Calculated properties

orthorhombic Dy6Co2Al in Immm
functional: r2SCAN
cell volume per atom: 24 Å³/atom

monoclinic Rh2AsBi in P21/c
functional: PET-OMat-S (machine-learned potential)
cell volume per atom: 19 Å³/atom

orthorhombic La2In3Sn3 in Pmmm
functional: r2SCAN
cell volume per atom: 27 Å³/atom

Mn3NiC in Pm-3m
functional: r2SCAN
cell volume per atom: 12 Å³/atom

chalcopyrite CuInSe2 in I-42d
functional: r2SCAN+SOC
cell volume per atom: 25 Å³/atom
measured: volume 24.29 Å³/atom (diffraction)

orthorhombic WV2C in Cmcm, +1% uniaxial strain along [100]
functional: r2SCAN
cell volume per atom: 11 Å³/atom

rhombohedral Tl2CdMnCl6 in R-3
functional: r2SCAN+U+rVV10
cell volume per atom: 26 Å³/atom

spinel CdIn2O4 in Fd-3m, at 4 GPa
functional: PBEsol
cell volume per atom: 13 Å³/atom
measured: CdIn2O4 (Fd-3m) at ambient pressure: volume 13.75 Å³/atom (diffraction)

monoclinic Y2Ru2Ga3 in C2/m
functional: GAM
cell volume per atom: 19 Å³/atom

ZnInNO in Pca21
functional: r2SCAN+D3(BJ)-ATM
cell volume per atom: 14 Å³/atom

TaV2C2 in R-3m
functional: r2SCAN
cell volume per atom: 11 Å³/atom

monoclinic FrCuCrTe3 in P21/m
functional: r2SCAN+rVV10
cell volume per atom: 31 Å³/atom